First-principles data

Crystal; Symmetry; Method; Result; measured
Gd3Os4Ge13; Pm-3n; r2SCAN meta-GGA; local magnetic moment on Os 0.00 μB; -
TiTaPt2; P4/mmm; r2SCAN meta-GGA; local magnetic moment on Ti 0.62 μB; -
Cs2RbNiCl6; Fm-3m; r2SCAN+U+rVV10; "local magnetic moment on Ni 1.30 μB; local magnetic moment on Cl -0.04 μB"; -
MgNbNi4; F-43m; r2SCAN meta-GGA; local magnetic moment on Ni 0.14 μB; -
MgCoFe2Ti3(PO4)6; P1; r2SCAN+U; local magnetic moment on Co 2.59 μB; -
Mn3TeS8; R-3m; r2SCAN+rVV10; local magnetic moment on Mn 3.12 μB; -
Sc2V3Ge4; Pnma; r2SCAN meta-GGA; local magnetic moment on Sc 0.00 μB; -
Ra2AmWO6; Fm-3m; r2SCAN+U; "local magnetic moment on Am 5.66 μB; local magnetic moment on W 0.35 μB; local magnetic moment on O -0.04 μB"; -
LaMn2Ni3; P6/mmm; r2SCAN meta-GGA; "local magnetic moment on La -0.14 μB; local magnetic moment on Mn 3.56 μB; local magnetic moment on Ni 0.61 μB"; "ordered moment 0.06 μB (powder, for Ni, 30 K, neutron diffraction); LaMn2Ni3 (alloy, P6/mmm): ordered moment 2.45 μB (for Mn, 30 K, neutron powder diffraction)"
RbCd2PuCl8; P-1; r2SCAN+rVV10; local magnetic moment on Pu 4.71 μB; -
NiCr2PaO8; I-4m2; r2SCAN+U; "local magnetic moment on Ni -1.76 μB; local magnetic moment on Pa 0.08 μB"; -
Ca2Ni3Ir; R-3m; r2SCAN meta-GGA; "local magnetic moment on Ni 0.12 μB; local magnetic moment on Ir 0.03 μB"; -
CrFe4; Fmmm; r2SCAN meta-GGA; local magnetic moment on Cr -0.64 μB; -
AgTi2S4; C2/m; r2SCAN meta-GGA; local magnetic moment on Ti 0.21 μB; -
Hf2MoIr; Fm-3m; r2SCAN meta-GGA; "local magnetic moment on Mo 0.14 μB; local magnetic moment on Ir 0.05 μB"; -
L21 Co2MnSn; -; r2SCAN meta-GGA; "local magnetic moment on Co 1.06 μB; local magnetic moment on Mn 3.40 μB; local magnetic moment on Sn -0.06 μB"; ordered moment 0.75 μB (L2_1, for Co), ordered moment 4 μB (L2_1, for Mn)
Ce2AsI2; P-3m1; r2SCAN+rVV10; "local magnetic moment on Ce 1.06 μB; local magnetic moment on As -0.03 μB"; -
VRhIrPt; Pmmm; r2SCAN meta-GGA; "local magnetic moment on V 0.94 μB; local magnetic moment on Rh -0.17 μB; local magnetic moment on Ir -0.21 μB; local magnetic moment on Pt -0.05 μB"; -
CaLaCrSnO6; Pc; r2SCAN+U; local magnetic moment on Cr 2.43 μB; -
ZnNiVO4; Imma; r2SCAN+U; "local magnetic moment on Ni 1.66 μB; local magnetic moment on V 0.85 μB"; -
LaEu3Si4; Pmm2; r2SCAN meta-GGA; local magnetic moment on La 0.16 μB; -
CsScNpSe5; Cmcm; r2SCAN+rVV10; local magnetic moment on Np 3.06 μB; -
Ac2MgMnS6; P21/c; r2SCAN meta-GGA; local magnetic moment on Mn 3.08 μB; -
RbTcF6; R-3m; r2SCAN meta-GGA; local magnetic moment on Tc 1.08 μB; -
Na3Ca2NpS6; C2/m; r2SCAN meta-GGA; local magnetic moment on Np 2.38 μB; -
Na2CuVF7; Pnma; r2SCAN+U; "local magnetic moment on Cu -0.76 μB; local magnetic moment on V 1.51 μB"; -
Ce2SCl4; C2/c; r2SCAN+U; local magnetic moment on Ce 0.99 μB; -
YMnSb3; Pbcm; r2SCAN meta-GGA; local magnetic moment on Mn 3.60 μB; -
PaHSBr; R3m; r2SCAN+rVV10; local magnetic moment on Pa 0.72 μB; -
Mn6O11F; Cm; r2SCAN+U; local magnetic moment on F 0.03 μB; -
AgCu3Ni4O12; Im-3; r2SCAN+U; "local magnetic moment on Ag -0.29 μB; local magnetic moment on Ni 1.12 μB; local magnetic moment on O -0.19 μB"; -
AlCrTiO6; P42nm; r2SCAN+U; local magnetic moment on Cr 1.14 μB; -